Computed values

B2 PdIn | r2SCAN+D4 | longitudinal sound velocity 4.20 km s⁻¹ | vT 1.86 km s⁻¹ | T_Debye 237 K
GdRh2Si2 [No. 139] | DFT-PBEsol | longitudinal sound velocity 5.84 km s⁻¹ | vT 3.36 km s⁻¹ | T_Debye 438 K
hcp cadmium metal | LAK | longitudinal sound velocity 2.50 km s⁻¹ | vT 1.43 km s⁻¹ | T_Debye 144 K; vs experiment: longitudinal speed of sound 2.78 km/s (bulk (plate) velocity), transverse speed of sound 1.5 km/s (polycrystal, 293 K), Debye temperature 168 K (calorimetric, fitted to heat capacity curve)
melt-quenched amorphous Si0.59B0.32Al0.09OxNy (N/(N+O) = 0.06) | r2SCAN+rVV10 (remark: a learned potential made the glass) | longitudinal sound velocity 5.82 km s⁻¹ | transverse sound velocity vt 3.35 km s⁻¹
orthorhombic gadolinium manganite | rVV10 | longitudinal sound velocity 5.68 km s⁻¹ | vT 3.05 km s⁻¹ | T_Debye 441 K; vs experiment: Debye temperature 474 K (calorimetric, approximate, from low-temperature specific heat)
orthorhombic antimony triselenide [No. 62] | r2SCAN+D3 | longitudinal sound velocity 2.78 km s⁻¹ | vT 1.56 km s⁻¹ | T_Debye 165 K; vs experiment: Debye temperature 177.1 K (calorimetric, PPMS relaxation calorimetry)
cubic zinc sulphide | RPBE | longitudinal sound velocity 5.20 km s⁻¹ | vT 2.88 km s⁻¹ | T_Debye 342 K; vs experiment: longitudinal speed of sound 5.31 km/s (sphalerite), transverse speed of sound 2.56 km/s (sphalerite), Debye temperature 315 K (cubic, 300 K)
skutterudite LaOs4Sb12 | revPBE+D3 | longitudinal sound velocity 4.45 km s⁻¹ | vT 2.44 km s⁻¹ | T_Debye 281 K; vs experiment: Debye temperature 270 K (single crystal, calorimetric, relaxation calorimetry)
zirconium silicon sulfide [No. 129] | vdW-DF-cx | longitudinal sound velocity 7.33 km s⁻¹ | vT 4.40 km s⁻¹ | T_Debye 565 K
berthierite (FeSb2S4) | rev-vdW-DF2 | longitudinal sound velocity 4.32 km s⁻¹ | vT 2.43 km s⁻¹ | T_Debye 295 K; vs experiment: Debye temperature 247 K (orthorhombic berthierite, ceramic, calorimetric, heat capacity below 6 K)
melt-quenched amorphous Si0.61B0.39OxNy (N/(N+O) = 0.32) | r2SCAN+rVV10 (remark: a learned potential made the glass) | longitudinal sound velocity 6.87 km s⁻¹ | transverse sound velocity vt 3.93 km s⁻¹
melt-quenched amorphous Si0.79B0.21O1.895 | r2SCAN+rVV10 (remark: a learned potential made the glass; the cells have voids) | longitudinal sound velocity 5.18 km s⁻¹ | transverse sound velocity vt 3.16 km s⁻¹